Computed values

Task: estimate the DFT-LDA result for Ag₃Al₅ (#47).
Answer: density of states within about 0.2 eV of the Fermi level 0.325 states/eV per atom

Q: What does DFT (r2SCAN) give for YScCr₂B₈ (#26)?
A: The states at the Fermi level is 0.040 per eV per atom.

Q: What does r2SCAN with spin–orbit coupling give for C₂₂H₂₄N₄O₄Zn (#2)?
A: The valence spin splitting is 0.00 meV, the valence spin splitting coefficient α is 0.00 eV Å, the conduction spin splitting is 0.00 meV and the conduction spin splitting coefficient α is 0.00 eV Å.

Q: What does DFT (r2SCAN) give for the neutral Ni vacancy (V_Ni) in Ni₃Sn₄ (#12) (site 4i at 0.22 0 0.34, Ni-rich)?
A: The formation energy is 0.8 eV.

Q: What does DFT (r2SCAN) give for interstitial H in Ni2GaAl (Fm-3m) (remark: in a cell of 16 atoms)?
A: The binding energy of one added H atom is -0.90 eV and the volume that one added H atom takes up is 3.9 Å³.

Task: estimate the DFT (r2SCAN) result for κ-aluminum fluoride.
Answer: bulk modulus 120 GPa
In the lab, AlF3 (R-3c) shows a bulk modulus of 53.06 GPa (powder, 295 K, diamond-anvil X-ray diffraction).

Task: estimate the r2SCAN+rVV10 result for P6/mmm ThNi2(10-11) on R3c LiTaO3(11-20) (remark: this method failed a lab check: work of separation).
Answer: work of separation 1.77 J/m²

Q: What does r2SCAN+rVV10 give for Pd₂SnO₆ (#12) (at 600 K)?
A: The median free path (heat carriers) is 32 nm, the median speed (heat carriers) is 4.2 km/s and the median lifetime (heat carriers) is 6.7 ps.